We ran DFT (r2SCAN) on LiCaH3 in Imma, no. 74 and found that its computed bandgap is 2.09 eV. We ran hybrid DFT (HSE06) on Ba2OI2 in Ibam and found that its computed smallest valence-to-conduction band separation at the same k-point is 4.36 eV. When a 2D slab of tantalum disulphide in R-3m, no. 166 (1-layer) is calculated with r2SCAN+rVV10, the cleavage energy is 0.37 J m⁻². We ran Boltzmann equation in r2SCAN on KBeB3N4 in P1 (temperature: 300) and found that its average κ_L at 300 K (BTE, r2SCAN) is 17.77 W m⁻¹ K⁻¹, its r2SCAN phonon thermal conductivity κ_ph in the direction of poorest heat conduction at 300 K is 1.91 W m⁻¹ K⁻¹, its maximum-to-minimum directional phonon thermal conductivity ratio at 300 K from the r²SCAN functional is 13.6, its average frequency-normalised phonon broadening at 300 K at the r2SCAN level is 3.1 % and its coherence fraction κ_C/(κ_P + κ_C) at 300 K from r2SCAN BTE calculations is 2 %. We ran DFT (PBEsol) on zinc blende SiGe (under 1 GPa) and found that its volume is 21.2 Å³ per atom. We ran DFT (r2SCAN) on caesium hexafluoroarsenate in R-3, no. 148 and found that its mass per unit volume is 3.94 g/cm3, its signed distance to the hull of all other phases (positive above) is -290 meV per atom and its cohesive energy of the solid is 3.77 eV atom⁻¹. We ran r2SCAN+rVV10 on NaSnTeI in P4/nmm, no. 129 and found that its formation energy per atom is -0.86 eV atom⁻¹. When LaIr3Zn2 in P6/mmm, no. 191 is calculated with anisotropic Eliashberg theory in PBEsol, the superconducting transition temperature from anisotropic Eliashberg theory is 8.1 K. We ran PBEsol on HSE06 bands + SOC on cubic zinc(II) sulfide and found that its orientation-averaged electron mobility at 300 K is 460.8 cm2/V·s and its hole mobility μ_h at 300 K (averaged over directions) is 47.69 cm2/V·s. When it is measured, the electron mobility is 165 cm²/(V s) (zincblende, 300 K, intrinsic) and the hole mobility is 10 cm²/(V s) (cubic, 298 K). We ran DFT (PBE) on dilead silicate in Cc, no. 9 and found that its volume is 19.0 Å³ per atom. Measurements on Pb2SiO4 (C2) find a volume of 16.01 Å³/atom (diffraction). We ran r2SCAN+rVV10 on rock salt gallium mononitride and found that its conduction-band density of states effective mass is 0.54 m0, its smallest principal value of the conduction-band effective mass tensor is 0.25 m0, its effective electron mass m_n* in the direction of largest mass is 0.25 m0, its splitting between the lowest and next conduction bands at the conduction band minimum is 5.00 eV, its DOS effective mass m_d* for holes is 5.76 m0 and its lowest hole effective mass in any crystal direction is 0.62 m0. In experiments on GaN (P63mc), the electron mass is 0.22 m_e (300 K, experimental literature value). In experiments on GaN (zincblende, wurtzite), the hole mass is 0.6 m_e (300 K). When Sc3GaN4 in Cm, no. 8 is calculated with hybrid DFT (HSE06), the computed bandgap is 2.43 eV.